Q: What does PET-OMAD-S (machine-learned potential) give for GeSi3 [R3m]?
A: The entropy at 298.15 K is 91.08 J/(mol K).

Q: What does DFT-PBEsol give for w-indium nitride (InN)?
A: The entropy at 298.15 K is 45.96 J/(mol K).
In the lab, it shows a standard entropy of 44 J/(mol K) (298 K).

Task: estimate the DFT-PBEsol result for hcp Mg [P63/mmc].
Answer: entropy at 298.15 K 31.44 J/(mol K)
Experimentally, it has a standard entropy of 32.7 J/(mol K) (298.15 K, evaluated compilation).

Task: estimate the DFT-PBEsol result for SnCd3Te4 [P4/mmm].
Answer: entropy at 298.15 K 401.60 J/(mol K)